Simulation summary

| Crystal | Symmetry | System | Functional | Remark | Result | lab value |
|---|---|---|---|---|---|---|
| Li3ScBr4Cl2 | C2, No. 5 | - | r²SCAN shifted to the HSE06 gap | - | energy at which direct absorption first reaches 1 per micrometre 4.73 eV; computed offset of the absorption onset above the band gap 0.14 eV; energy at which direct absorption first reaches 10 per micrometre 4.93 eV; direct absorption coefficient at 589 nm 0.00 per μm; maximum theoretical PV efficiency for a 0.5-micrometer-thick absorber (direct absorption only) 0.0 % | - |
| Ba3Cu2Si4 | C2/m | neutral Si vacancy (next to 2 Cu and 1 Si), 27-atom cell, from the pure elements | DFT-r2SCAN | - | defect formation enthalpy ΔH_f 1.6 eV | - |
| COTe | R3m, No. 160 | - | optB88-vdW | doubtful: the differences between the cells may be largely numerical noise or rounding; without LO-TO splitting | top zone-centre optical mode 1867 cm-1 | - |
| Bi2MgCrO6 | P-1, No. 2 | - | r²SCAN+U | - | 6s-projected local density of states at the Fermi level per eV per bismuth atom 0.016; 6p-projected local density of states at the Fermi level per eV per bismuth atom 0.010; 3d-projected local density of states at the Fermi level per eV per chromium atom 0.27; 2p-projected local density of states at the Fermi level per eV per oxygen atom 0.057 | - |
| Hf4Fe2In5 | Pbam, No. 55 | - | DFT-r2SCAN | - | G-modulus 49 GPa; Young's modulus 127 GPa | - |
| NiTi2O5 | C2/c, No. 15 | - | r²SCAN+U | without LO-TO splitting | top zone-centre optical mode 773 cm-1 | - |
| L12 Pt3Ge | Pm-3m, No. 221 | - | DFT-HSE06 | - | mean density of states in a window of roughly ±0.2 eV centred on E_F 0.266 states/eV per atom; Fermi velocity averaged over the Fermi surface 3.881 10⁵ m/s | - |
| silicon dioxide (SiO2) | C2/m, No. 12 | - | r²SCAN + spin-orbit coupling | - | valence-band spin splitting 0.00 meV; coefficient α of the SOC-induced valence-band spin splitting 0.00 eV Å; spin splitting Δ_CB 0.00 meV; spin-splitting strength α in the conduction band 0.00 eV Å | - |
| amorphous Al60Hf28Si12 oxynitride with 30% N | - | - | r²SCAN+rVV10 | a learned potential made the glass | density 5.28 g/cc | - |
| TiPt5Ga | P4/mmm, No. 123 | - | DFT-r2SCAN | - | resistivity ρ at 300 K 13 micro-ohm cm | - |
| BaY2Si3O10 | P21/m, No. 11 | 600 K | DFT-r2SCAN | - | lattice thermal conductivity 1.9 W m-1 K-1; k_L (no isotope scattering) 1.9 W m-1 K-1; lattice thermal conductivity at a crystallite size of 100 nm 1.6 W m-1 K-1; thermal diffusivity α (lattice only) 0.69 mm²/s; constant-volume volumetric heat capacity ρc_v 2.70 MJ/(m³ K); anharmonic phonon linewidth as a percentage of phonon frequency (weighted by heat capacity) 3.8 | - |
| Si0.84375Ge0.0625Sn0.09375/Si heterojunction, coherently strained to (001)-oriented Si | - | - | HSE06 + spin-orbit coupling | - | barrier height for electrons going from Si0.84375Ge0.0625Sn0.09375 to Si 0.022 eV; barrier height for holes going from Si0.84375Ge0.0625Sn0.09375 to Si 0.455 eV; computed band gap E_g of Si0.84375Ge0.0625Sn0.09375 0.645 eV; computed band gap E_g of Si 1.123 eV | - |
| Li5PTe | P4/mmm | - | DFT-HSE06 | doubtful | hole effective mass m_h* harmonically averaged over directions 0.492 m_0 | - |
| rubidium tantalate (RbTaO3) | Pm-3m, No. 221 | - | DFT-r2SCAN | - | formation energy per atom -2.8 eV atom⁻¹ | - |
| 1T-platinum(IV) sulfide | P-3m1, No. 164 | +1% equibiaxial strain in (10-10) | HSE06+D3 | - | atomic volume 19 A^3/atom | unstrained PtS2 (P-3m1): volume 18.26 Å³/atom (diffraction) |
| K2InVCl6 | P-1, No. 2 | - | r²SCAN+U+rVV10 | - | V_zz at the K nucleus 0.71 ×10²¹ V/m²; quadrupole asymmetry parameter for potassium 0.78; magnitude of C_Q(K) 1.03 MHz; frequency of the uppermost K NQR line 0.566 MHz; V_zz at the In nucleus 2.66 ×10²¹ V/m²; quadrupole asymmetry parameter for indium 0.91 | - |
| Fe2IrO6 | P42/mnm | - | r²SCAN+U | - | 3d-projected local density of states at the Fermi level per eV per iron atom 0.15; 5d-projected local density of states at the Fermi level per eV per iridium atom 1.18; 2p-projected local density of states at the Fermi level per eV per oxygen atom 0.32 | - |
| chromous phosphate (Cr3(PO4)2) | P-1, No. 2 | - | r²SCAN+U | - | elastic constant C44 41.3 GPa; elastic constant C55 36.5 GPa; elastic constant C66 78.9 GPa; elastic constant C14 -10.9 GPa; elastic constant C15 29.9 GPa; elastic constant C16 -32.1 GPa | - |
| La2MgCo | P4/mmm, No. 123 | - | DFT-r2SCAN | - | imaginary dielectric function ε_2 (interband only) at 3 eV 10; imaginary dielectric function ε_2 (interband only) at 5 eV 5.0 | - |
| Tb(SeO3)Cl | Pnma, No. 62 | - | DFT-r2SCAN | - | incompressibility 43 GPa | - |
| K2ScUS4 | P2/m, No. 10 | - | DFT-r2SCAN | - | net magnetization 0.4 μB/atom | - |
| Zr6Ge2O | P4/mnc, No. 128 | (100) face | DFT-r2SCAN | - | WF 3.1 eV | - |
| BaLa7Mg5Nb3O24 | P1, No. 1 | - | DFT-r2SCAN | - | Ba 5p orbital occupancy per atom 5.9; barium 5p band centre (filled states only, valence band top at zero) -10.43 eV; La 5d orbital occupancy per atom 1.2; lanthanum 5d band centre (filled states only, valence band top at zero) -2.46 eV; La 4f orbital occupancy per atom 0.2; lanthanum 4f band centre (filled states only, valence band top at zero) -1.56 eV | - |
| KH3Se2O8 | P21/c | - | DFT-r2SCAN | - | splitting of the top two valence bands 0.00 eV | - |